crystal & space group & case & functional & remark & result & observed \\
\hline
anti-Ruddlesden–Popper Ca4Bi2O & - & - & evGW0@r2SCAN & - & calculated Eg^dir 2.232 eV & - \\
InSe(0001) [P6_3/mmc] on a tetragonal BaMoO4(101) substrate & - & - & r2SCAN+rVV10 & - & W_sep 0.227 J m⁻²; shortest nearest-neighbour distance across the interface 3.09 Å; interface dipole barrier 0.293 eV & - \\
ordered SrCaMgAs0.5P1.5 & Cm & +0.75% shear strain between [001] and [010] & DFT (PBEsol) & - & lowest zone-center optical phonon frequency (negative if imaginary) 81.84 cm⁻¹ & - \\
Ra2EuBiO6 & C2/m & - & DFT (r2SCAN) & - & hole effective mass at 20° from the a* axis 1.4 m_e; effective mass of holes in the b direction 2.7 m_e; effective hole mass 15° away from the [10−1] direction 3.2 m_e & - \\
Ba2Mn3Sb2O2 & I4/mmm & (101) facet, top layer Sb, then Mn & DFT (r2SCAN) & - & workfunction 3.0 eV & - \\
hafnium zirconium tin telluride HfZrSnTe6 & P3m1 & +1.6% biaxial strain in the (11-20) plane & vdW-DF3-opt1 & - & D(E) averaged from about 0.2 eV below to about 0.2 eV above EF 0.298 states/eV per atom & - \\
non-crystalline 62.1HfO2–19.3Y2O3–18.6Al2O3 (mol%) & - & - & r2SCAN+rVV10 & a learned potential made the glass & Cahill–Pohl κ_min at room temperature 0.99 W m-1 K-1; Cahill-Pohl lower limit to the thermal conductivity at high T 1.1 W m-1 K-1; P-wave velocity VP 5.25 km s⁻¹; shear wave speed 2.81 km s⁻¹ & - \\
lithium zirconium oxide Li6Zr2O7 & C2/c & - & hybrid DFT (HSE06) & - & net spin moment 0.0 Bohr magnetons per atom & - \\
InAl3AsSb3 & Amm2 & - & DFT (PBEsol) & - & electron effective mass 0.05 m_e & - \\
sodium scandium titanium selenide Na2Sc2TiSe6 & C2/m & - & r2SCAN shifted to the HSE06 gap & - & refractive index n (λ → ∞) 2.78; electronic contribution to the dielectric constant 7.71; real refractive index (589 nm) 3.14; long-wavelength Δn 0.462; birefringence Δn at 589 nm 0.304; direct absorption onset at α = 1 μm⁻¹ 1.71 eV & - \\
La4SiAs2Se & P2/m & neutral V_Si center, Si-rich & r2SCAN+rVV10 & - & energy of formation with atoms fixed at their unrelaxed positions 1.63 eV & - \\
cubic SrPd2(100)/matlockite-type CaHBr(001) interface & - & - & r2SCAN+rVV10 with HSE06 band edges & this method failed a lab check: a barrier's change between two metals on one substrate & Ec − EF at the interface 1.09 eV; EF − Ev at the interface 4.07 eV & - \\
Sr2TmWO6 & C2/m & - & r2SCAN+U & - & electron effective mass 1.00 m_e & - \\
Y-Ag-Au compound Y2Ag3Au & P4mm & - & DFT (r2SCAN) & metallic, and in good metals electrons carry most of the heat & Pugh's ratio B/G 2.61; longitudinal sound velocity 3.80 km s⁻¹; transverse acoustic velocity 1.91 km s⁻¹; average sound velocity 2.15 km s⁻¹; TD 231 K; minimum lattice contribution to the thermal conductivity 0.56 W m-1 K-1 & - \\
chromium nitride Cr3N2 & R-3m & -2.4% uniaxial strain along [1-100] & DFT (r2SCAN) & - & D(E) averaged from about 0.2 eV below to about 0.2 eV above EF 0.680 states/eV per atom; strain energy Es 8.052 meV per atom; uniaxial normal stress (compression negative) -12.72 GPa & - \\
LaCuAsF & P4/nmm & - & DFT (r2SCAN) & - & solar absorptance at zero transmittance 63 %; visible transmittance T_vis at a film thickness of 10 nm 31 %; hyperbolic window width 0.00 eV; mean imaginary dielectric constant ε₂ due to interband transitions at wavelengths of 800 to 2500 nm 3.5 & - \\
Si(110)–TiB2 interface & - & - & r2SCAN with HSE06 band edges & this method failed its lab check & Ec − EF at the interface 0.48 eV; EF − Ev at the interface 0.64 eV & - \\
beryllium copper bromide BeCu2Br4 & I-42m & (100) facet, 5.6 Å film & sX-LDA & - & calculated Eg^dir 4.499 eV & - \\
Ca-Mg-Au-Al compound CaMgAuAl & C2/m & - & hybrid DFT (HSE06) & doubtful: it includes the strain energy of another functional's geometry & E_form -0.5 eV atom⁻¹ & - \\
C13H11Cl2NO2S & P-1 & - & r2SCAN+rVV10 & - & dNN(H–N) 1.02 Å; dNN(C–H) 1.08 Å; NN C–C separation 1.38 Å; dNN(O–S) 1.43 Å; dNN(C–Cl) 1.73 Å & - \\
Ti-Nb-Cu-Zn compound Ti2NbCu2Zn2 & C2/m & - & DFT (r2SCAN) & - & net spin moment 0.0 Bohr magnetons per atom & - \\
GeTe3 & P4/mmm & - & DFT (LDA) & - & lowest zone-center optical phonon frequency (negative if imaginary) -91.65 cm⁻¹ & - \\
C18H14N4OS & P2_1 & - & r2SCAN+rVV10 & - & electron occupation of the 2p subshell per carbon atom 2.7; centroid of the occupied C 2p PDOS (E_VBM = 0) -5.06 eV; electron occupation of the 1s subshell per hydrogen atom 0.7; centroid of the occupied H 1s PDOS (E_VBM = 0) -5.49 eV; electron occupation of the 2p subshell per oxygen atom 4.6; centroid of the occupied O 2p PDOS (E_VBM = 0) -3.48 eV & - \\
C15H11NO4 & P-1 & - & r2SCAN+rVV10 & - & volume per atom 9 Å³/atom & - \\
Ti-Nb-Sn compound Ti2NbSn & Ama2 & - & DFT (r2SCAN) & - & dNN(Ti–Nb) 2.62 Å; NN Ti–Ti separation 2.66 Å; dNN(Ti–Sn) 2.91 Å & - \\
calcite-type TiBO3 & - & - & r2SCAN, at 300 K with vibrations & - & V(300 K) from r2SCAN with phonon contributions 9.50 Å³/atom & volume 9.42 Å³/atom (diffraction) \\
glassy Ga14Ge40S23Te23 & - & - & a learned potential & - & mass density ρm 4.603 g/cm^3; number density n 36.696 atoms/nm³; average coordination number 3.252 & - \\
AlBN2 & Pm & - & rVV10 & - & lowest zone-center optical phonon frequency (negative if imaginary) 270.1 cm⁻¹ & - \\
ordered Ga0.5Al0.5P & R3m & +1.5% biaxial strain in the (0001) plane, other dimensions held & DFT (PBEsol) & without LO-TO splitting & highest optical phonon frequency at Γ 422 cm⁻¹ & - \\
glassy Ge43Se36Te21 & - & - & r2SCAN+rVV10 & a learned potential made the glass; this method failed its lab check; its conductivities tend to be low & thermal conductivity at 100 K from Allen-Feldman theory 0.151 W m-1 K-1; thermal conductivity at 150 K from Allen-Feldman theory 0.160 W m-1 K-1; thermal conductivity at 200 K from Allen-Feldman theory 0.163 W m-1 K-1; thermal conductivity at 250 K from Allen-Feldman theory 0.165 W m-1 K-1; thermal conductivity at 400 K from Allen-Feldman theory 0.167 W m-1 K-1; thermal conductivity at 500 K from Allen-Feldman theory 0.167 W m-1 K-1 & - \\
Y-Ga-Al compound Y6GaAl2 & Immm & (101) facet, top layer half a layer of Ga, then Y & DFT (r2SCAN) & - & workfunction 3.3 eV & - \\
Sr3SSe2 & P-3m1 & - & PET-MAD-S 1.6 (machine-learned potential) & - & K0 47 GPa & - \\